Crystal; Space group; System; expt.; Functional; Remark; Result
Mg3ZrCu8; P3m1; -; -; r2SCAN; -; "average Bader volume of Mg 6.1 Å3; average Bader volume of Zr 15.6 Å3; average Bader volume of Cu 17.0 Å3"
NaScSeS; R3m; -; -; r2SCAN; -; "energy above the convex hull 7 meV per atom; E_coh per atom 4.57 eV/atom; density 3.46 g/cc"
hexagonal Rh₃Ta; P6₃/mmc, No. 194; -; -; r2SCAN; -; DOS within ~0.2 eV of E_F 0.645 states/eV per atom
hexagonal In₂Ag; P6₃/mmc, No. 194; -; In2Ag (I4/mcm): volume = 22.17 Å³/atom (diffraction); r2SCAN; -; mean atomic volume 22.5 Å³ per atom
alpha-ZnP2; P43212; +2% biaxial strain in the (001) plane; unstrained ZnP2 (P41212): refractive index = 3.28 (single crystal, at 632.8 nm, in the basal plane, 293 K); r2SCAN; -; "lowest zone-center optical phonon frequency (negative if imaginary) 59.03 cm-1; average electronic part of the relative permittivity 9.019; isotropically averaged refractive index n(λ → ∞) 3.003"
orthorhombic Pt₂PdBa₂; Immm, No. 71; -; -; r2SCAN; -; "interband contribution to ε_2 at 0.5 eV 41; interband contribution to ε_2 at 0.75 eV 34; interband contribution to ε_2 at 1 eV 27; interband contribution to ε_2 at 1.25 eV 17; interband contribution to ε_2 at 1.5 eV 14; interband contribution to ε_2 at 2 eV 11"
cubic Al₃Ti(110) surface; -; TiAl termination above 2 Al and, on the other side, 2 Al termination above TiAl; -; r2SCAN; -; "avg. surface energy γ_s 1.61 J/m^2; average of the principal surface stresses (mean of both faces, tension positive) 2.1 N/m"
beta-Si₃N₄; -; Pd(Si), in the growth that favours it most; -; r2SCAN with HSE06 band edges; -; "defect formation energy at the valence band maximum (q = 0) 7.69 eV; defect formation energy at the valence band maximum (q = -1) 9.54 eV; defect formation energy at the valence band maximum (q = -2) 12.47 eV; defect formation energy at the valence band maximum (q = -3) 16.44 eV; defect formation energy at the valence band maximum (q = -4) 20.98 eV"
CdBeS2; I-42d; -; -; r2SCAN; signs depend on the cell's orientation; "bare electronic contribution to r63 -1.19 pm/V; bare electronic contribution to r41 -1.28 pm/V"
monoclinic NiLi₂O₃; C2/c, No. 15; -; -; r2SCAN+U; -; O vacancy formation energy E_vac at the surface 0.11 eV
CsLiFe2Br8; C2/m; -; -; r2SCAN+U+rVV10; -; "V_zz(Cs) -6.79 ×10²¹ V/m²; EFG asymmetry parameter η at the Cs site 0.86; absolute value of the nuclear quadrupole coupling constant of cesium 0.563 MHz; highest NQR transition frequency for Cs 0.111 MHz; V_zz(Li) 0.033 ×10²¹ V/m²; EFG asymmetry parameter η at the Li site 0.87"
BeO; -; hydrogen hopping between interstitial positions, wurtzite, q = +1; -; HSE06; this method missed its lab check; E_m in the (0 0 1) plane 0.77 eV
Ti8CN3; C2/m; -; -; r2SCAN; -; formation enthalpy -1.25 eV/atom
L21 InAg₂Y; -; -; -; r2SCAN; -; "intraband plasma frequency Ω_p 4.9 eV; rms electron speed at E_F 0.74 ×10⁶ m/s; D(E_F) including both spins 0.35 per eV per atom; electron-phonon coupling strength 0.39; transport electron-phonon coupling constant 0.43; λ_tr-weighted median phonon energy 6.9 meV"
tetragonal Cu₂BaO₂; I4₁/amd, No. 141; -; -; r2SCAN with HSE06 band edges; -; n-type doping limit below the CBM 1.03 eV
RbYS4; P4/nbm; -; -; r2SCAN; -; "electron density-of-states effective mass 2.6 m0; N_C (300 K) 1.1e+20 per cm³; energy separation to the next conduction band 0.32 eV; hole effective mass m_h* 0.51 m0; hole density-of-states effective mass 1.2 m0; valence band effective density of states N_v at 300 K 3.4e+19 per cm³"
monoclinic Al₂ZnPd₈; C2/m, No. 12; -; -; r2SCAN; -; "reflectance at a wavelength of 450 nm 55 %; reflectance at a wavelength of 550 nm 58 %; reflectance at a wavelength of 633 nm 62 %; reflectance at a wavelength of 650 nm 62 %"
orthorhombic NaSrBa₂; Cmmm, No. 65; -; -; LDA; -; formation enthalpy 0.03 eV/atom
triclinic Pu₂Te₄O₁₁Cl₂; P1̄, No. 2; -; -; r2SCAN; -; "electron effective mass along [111] 22 m0; conduction-band effective mass at 12° from [111̄] 45 m0"
BeS; P63mc; -; -; r2SCAN; without LO-TO splitting; ω_max(Γ) 672 cm-1
cubic Al₃InP₄; P4̄3m, No. 215; P(Al); -; HSE06; -; "charge-state transition level (2+/+) referenced to the VBM 1.26 eV; charge-state transition level (2+/+) under the CBM 1.14 eV; charge-state transition level (+/0) referenced to the VBM 1.56 eV; charge-state transition level (+/0) under the CBM 0.85 eV; charge-state transition level (0/-) referenced to the VBM 2.03 eV; charge-state transition level (0/-) under the CBM 0.38 eV"
trigonal Nb₃TeCl₇; P3̄m1, No. 164; -; -; r2SCAN+rVV10; -; "hole eff. mass (ab plane) 3.9 m0; m*_h,∥c 6.3 m0"
tetragonal Sr₂Ba₂P₂O; I4/mmm, No. 139; -; -; SevenNet-0+D3(BJ) (machine-learned potential); without LO-TO splitting; ω_max(Γ) 297 cm-1
orthorhombic FePS; Pmn2₁, No. 31; at 600 K; -; r2SCAN; -; "cutoff frequency for 50% of the phonon heat transport in 100 nm grains 179 cm-1; cutoff frequency for 90% of the phonon heat transport in 100 nm grains 295 cm-1"
B2 AlRu; Pm3̄m, No. 221; -2.4% uniaxial strain along [001]; -; rev-vdW-DF2; -; "DOS within ~0.2 eV of E_F 0.783 states/eV per atom; average band velocity magnitude at E_F 5.611 10⁵ m/s; direction-averaged Drude plasma frequency 7.861 eV; in-plane Drude plasma frequency 7.817 eV; intraband plasma frequency ω_p (E ∥ c) 7.949 eV; ρ_0λ averaged over transport directions 5.555 10⁻¹⁶ Ω m²"
orthorhombic CoTi₃; Immm, No. 71; -; -; r2SCAN; -; lowest zone-center optical phonon frequency (negative if imaginary) 143.6 cm-1
cubic Na₃PoF; Pm3̄m, No. 221; -; -; HSE06; -; "calculated lowest direct bandgap 2.53 eV; calculated band gap including spin-orbit coupling 1.72 eV; calculated E_g^dir (with SOC) 1.86 eV"
tetragonal ScCu₂O₄; I4₁/a, No. 88; -; -; r2SCAN shifted to the HSE06 gap; -; "refractive index for 589 nm light polarised normal to the c axis 3.09; n_c(589 nm) 3.79"
GaAlO3; Pna21; F on O's site, site 4a at 0.15 0.83 0.82, in the growth that favours it most; -; r2SCAN with HSE06 band edges; -; formation energy with the Fermi level at midgap -0.60 eV
berlinite (AlPO₄); P3₁21, No. 152; -; bulk modulus = 36 GPa (berlinite, single crystal, isothermal, pressure derivative assumed 4, static compression); r2SCAN; -; bulk modulus K 33 GPa
AgInGeSe4; I-4; +1.5% uniaxial strain along [001], other dimensions held; -; MACE-MPA-0 (machine-learned potential); without LO-TO splitting; ω_max(Γ) 231 cm-1
BaIn11Ga; C2/m; -; -; r2SCAN; -; bulk resistivity times mean free path along the axis where the product is largest 15.6 ×10⁻¹⁶ Ω m²